CsNb3SBr7 (P21/c, No. 14) | r2SCAN+rVV10 | mean atoms-in-molecules (AIM) basin volume for Cs 36.4 Å³ | mean atoms-in-molecules (AIM) basin volume for Nb 14.0 Å³ | mean atoms-in-molecules (AIM) basin volume for S 20.0 Å³ | mean atoms-in-molecules (AIM) basin volume for Br 32.5 Å³
Hf2Pt2ZnHg (C2/m), +1.6% biaxial strain in the (001) plane, other dimensions held | SevenNet-l3i5 (machine-learned potential) | min. optical phonon freq. at Γ (imag. as negative) 36.10 cm-1
AcTcPO (P4/nmm, No. 129) | r2SCAN meta-GGA | unscreened Drude plasma energy 3.47 eV | smallest principal value of unscreened ħω_p 0.36 eV | lowest plasmon energy 15.76 eV | solar absorptivity of the opaque material 63 % | luminous transmittance T_lum for a 10 nm thin film 59 % | hyperbolic window width 0.60 eV
MgZn10Ga2 (Fmmm, No. 69) | r2SCAN meta-GGA | unscreened Drude plasma energy 6.80 eV | smallest principal value of unscreened ħω_p 6.09 eV | lowest plasmon energy 12.42 eV | localized surface plasmon resonance quality factor −ε1/ε2 at 633 nm 1.4 | solar absorptivity of the opaque material 15 % | luminous transmittance T_lum for a 10 nm thin film 11 %
BaAg2SnS4 (I222) | GGA-PBEsol | V/N 24.2 A^3/atom; vs observed: volume 24.78 Å³/atom (diffraction)
4H-SiC/amorphous Sc0.6B0.4O1.5 interface | r2SCAN with hybrid band edges (remark: a learned potential made the glass) | hole tunneling barrier 2.576 eV
CsHg(NO3)Cl2 (P63/mmc, No. 194) | r2SCAN shifted to the HSE06 gap | refractive index n (λ → ∞) 1.70 | electronic part of the relative permittivity (εel) 2.89 | real refractive index (589 nm) 1.72 | long-wavelength birefringence 0.049 | birefringence value (Δn) at λ = 589 nm 0.053 | constringence 43; vs observed: size of the birefringence 0.145 (at 546 nm)
ordered Cs0.5Rb0.5S (Imm2, No. 44) | DFT-LDA (remark: doubtful: it includes the strain energy of another functional's geometry) | formation energy per atom -1.03 eV per atom
Pb5S2Se3 (Immm) | r2SCAN meta-GGA | formation energy per atom -0.68 eV per atom
In5As3Se3 (Cm, No. 8) | r2SCAN+rVV10 | total magnetic moment per atom 0.00 μB/atom
C15H12N2O3 (P21, No. 4) | r2SCAN+rVV10 shifted to the HSE06 gap | optical absorption edge at 1 μm⁻¹ (direct transitions only) 4.51 eV | computed absorption edge offset above Eg 0.03 eV | optical absorption edge at 10 μm⁻¹ (direct transitions only) 4.61 eV | direct-transition absorption coefficient α(589 nm) 0.00 per μm | theoretical maximum power conversion efficiency of a 0.5 μm thick solar cell from direct absorption 0.0 %
Ti2SiC (P4/mmm, No. 123), uniaxial strain ∥ [100]: -1% | SevenNet-l3i5 (machine-learned potential) | min. optical phonon freq. at Γ (imag. as negative) -201.2 cm-1
film of rhombohedral Ni3S2(01-12) on monoclinic AlGa3N4(010) [wurtzite (11-20)] | r2SCAN+rVV10 (remark: this method failed a lab check: work of separation) | ideal work of separation 1.87 J m-2
C30H32N2O8 (P-1, No. 2) | r2SCAN+rVV10 | VB1–VB2 splitting 0.41 eV
Fm-3m LaN(100) on R-3c Al2O3(11-23) | r2SCAN+rVV10 | ideal work of separation 2.20 J m-2 | minimum atom–atom distance between film and substrate 1.82 Å | interfacial dipole shift -0.72 eV
Ac3Al5SnO14 (P321, No. 150) | r2SCAN meta-GGA | minimum aluminum–oxygen bond distance d_min 1.73 Å | minimum tin–oxygen bond distance d_min 2.06 Å | minimum actinium–oxygen bond distance d_min 2.52 Å
Cu2O (Pn-3m, No. 224), chlorine-nitrogen pair (Cl_O–N_O) | HSE06 hybrid DFT (remark: Cl_O–N_O can rearrange into a lower defect) | defect magnetic moment μ in the q = +1 state 1 Bohr magnetons | defect magnetic moment μ in the q = 0 state 0 Bohr magnetons
Ca3Y3P3Te2S (Cm) | MACE-MPA-0 (machine-learned potential) | formation energy per atom -1.61 eV per atom
MnMoN2 (Pbcm, No. 57) | r2SCAN meta-GGA | bulk modulus K 252 GPa
C8H12CoN2O4S (Pmc21, No. 26) | r2SCAN+rVV10 | Co quadrupolar coupling magnitude 121 MHz | highest-frequency Co NQR line 23.6 MHz | zz component of the S electric-field-gradient tensor in its principal axis system 0.75 ×10²¹ V/m² | EFG asymmetry parameter η at the S site 0.05 | S quadrupolar coupling magnitude 1.26 MHz | highest-frequency S NQR line 0.630 MHz
Sr3CaSe4 (P4/mmm), electrons | r2SCAN + SOC | (S²σ/τ)_max at room temperature 10 ×10¹⁰ W/(m K² s) | (S²σ/τ)_max at T = 600 K 28 ×10¹⁰ W/(m K² s) | (S²σ/τ)_max at T = 900 K 49 ×10¹⁰ W/(m K² s)
TlFeB2O6 (R-3, No. 148) | DSH (remark: not the ground state) | total magnetic moment per atom 0.50 μB/atom
Sc4IrBi2 (I4/mcm, No. 140) | r2SCAN meta-GGA | mean atoms-in-molecules (AIM) basin volume for Sc 12.8 Å³ | mean atoms-in-molecules (AIM) basin volume for Ir 29.4 Å³ | mean atoms-in-molecules (AIM) basin volume for Bi 45.5 Å³
Pt5Ni4 (C2/m, No. 12) | mBEEF | electronic DOS in a window of about ±0.2 eV centered on the Fermi energy 1.033 states/eV per atom | spin polarization near the Fermi level -51.64 % | maximum local spin moment 0.977 Bohr magnetons
Ti3Ru5P4 (Pm, No. 6) | r2SCAN meta-GGA | bulk resistivity times mean free path along the axis where the product is largest 102 ×10⁻¹⁶ Ω m²
Sr2AgGa3 (Fmmm) | r2SCAN meta-GGA | unscreened Drude plasma energy 3.37 eV | smallest principal value of unscreened ħω_p 2.19 eV | lowest plasmon energy 11.34 eV | localized surface plasmon resonance quality factor −ε1/ε2 at 633 nm 1.2 | solar absorptivity of the opaque material 39 % | luminous transmittance T_lum for a 10 nm thin film 52 %
TlAgCdTe3(201) surface (Cm, No. 8) | r2SCAN+rVV10 | surface energy σ 0.37 J m-2
Cu3In2(PO4)4 (P21/c, No. 14) | r2SCAN meta-GGA | average on-site IFC (Cu) 203 N/m | average on-site IFC (In) 264 N/m | average on-site IFC (P) 978 N/m | average on-site IFC (O) 344 N/m
Y2Rh2Au (P4/mbm, No. 127) | r2SCAN meta-GGA | mean atoms-in-molecules (AIM) basin volume for Y 14.6 Å³ | mean atoms-in-molecules (AIM) basin volume for Rh 22.5 Å³ | mean atoms-in-molecules (AIM) basin volume for Au 26.2 Å³
YTiSbO6 (P-31c, No. 163) | r2SCAN meta-GGA (remark: without LO-TO splitting) | highest Γ-point phonon frequency 724 cm-1
SmBi2O4Cl (P4/mmm, No. 123), hole carriers | r2SCAN + SOC | thermoelectric power (TEP) at room temperature with doping of 1e+18 per cubic centimetre 589 μV K⁻¹ | thermoelectric power (TEP) at room temperature with doping of 1e+19 per cubic centimetre 392 μV K⁻¹ | thermoelectric power (TEP) at room temperature with doping of 1e+20 per cubic centimetre 204 μV K⁻¹ | thermoelectric power (TEP) at room temperature with doping of 1e+21 per cubic centimetre 83 μV K⁻¹
MoSi2-type Ti2Zn | GGA-PBEsol | intrinsic (phonon-limited) resistivity along the easy transport direction at room temperature 45.02 μΩ cm | ratio of the largest to the smallest principal resistivity 1.09 | resistivity due to phonon scattering at 77 K, calculated with Ziman's formula 6.62 μΩ cm | temperature coefficient of resistivity (TCR) due to electron-phonon scattering at room temperature 0.371 % per K | τ_Drude(300 K) 6.6 fs | unscreened plasma energy ħω_p calculated with the PBEsol functional 4.01 eV